First-principles data

Calculations on KAl(BH4)4 (Fddd) with r2SCAN yield a cell volume per atom of 9.8 Å^3/atom. With r2SCAN, we obtain for K3CeF7 (Cm) a zz component of the Ce electric-field-gradient tensor in its principal axis system of 2.72 ×10²¹ V/m² and an electric field gradient asymmetry η at the cerium nucleus of 0.55. With HSE06, we obtain for RbRa2Ni2F9 (R3m) a size of the largest magnetic moment inside any nickel atomic sphere of 1.74 μB. Calculations on Ti2Rh (I4/mmm) with r2SCAN yield a lowest zone-centre optic mode frequency (negative when imaginary) of 173.8 cm⁻¹. Calculations on Zr2MnIr3 (R-3m) with r2SCAN yield a D(E_F) with spin-orbit interaction of 0.77 per eV per atom and a cohesive energy E_c including the spin-orbit interaction of 6.40 eV/atom. With PBEsol, we obtain for Cs3GaF6 (P-1) a cell volume per atom of 20.4 Å^3/atom. In the lab, Cs3GaF6 (Fm-3m) shows a volume of 21.08 Å³/atom (diffraction). Calculations on ZrIr3 (P6_3/mmc) with r2SCAN yield a plasma energy ħω_p of 5.36 eV, an rms electron group velocity at E_F of 5.28 ×10⁵ m/s, an interconnect figure of merit ρλ of 9.81 ×10⁻¹⁶ Ω m², an ω_p,min of 5.21 eV, a maximum plasma frequency of 5.64 eV and a ρ × λ (best axis) of 8.81 ×10⁻¹⁶ Ω m². Calculations on a sulfur interstitial in cubic perovskite SrTaO3 with r2SCAN (remark: with one O atom pushed out of its site, with the framework broken) yield a S–host binding energy for a single guest atom of 0.16 eV. With HSE06, we obtain for Sr2Ca2As2O (I4/mmm) a calculated energy band gap of 1.75 eV. Calculations on Zr2Ta2Mn3 (P3m1) with r2SCAN yield an E_form of -0.01 eV/atom. With r2SCAN, we obtain for the interface between ScIn3 and InGaAs2(001) an interfacial energy σ of 0.25 J/m2. Calculations on CoNi14Cu (Amm2) with HSE06 yield a calculated energy band gap of 0.00 eV. With r2SCAN, we obtain for TaMoO (C2) an E_form of -1.40 eV/atom. With r2SCAN+rVV10, we obtain for MoSSe monolayer (S side down) supported on IrTe2 an unrelaxed interfacial cleavage energy of 0.329 J/m2, an interfacial spacing of 3.29 angstrom, a contact work function of 5.12 eV and a change in E_vac after adding the 2D layer of -0.851 eV. With r2SCAN+U+rVV10, we obtain for MnIBr4 (C2/c) a ρλ figure of merit along the worst transport axis of 299 ×10⁻¹⁶ Ω m² and a spin polarization of the current of 100 %. Calculations on a (103) slab of SrCu2S2 (I4_1/amd) with r2SCAN yield a γ_surf of 0.52 J/m2.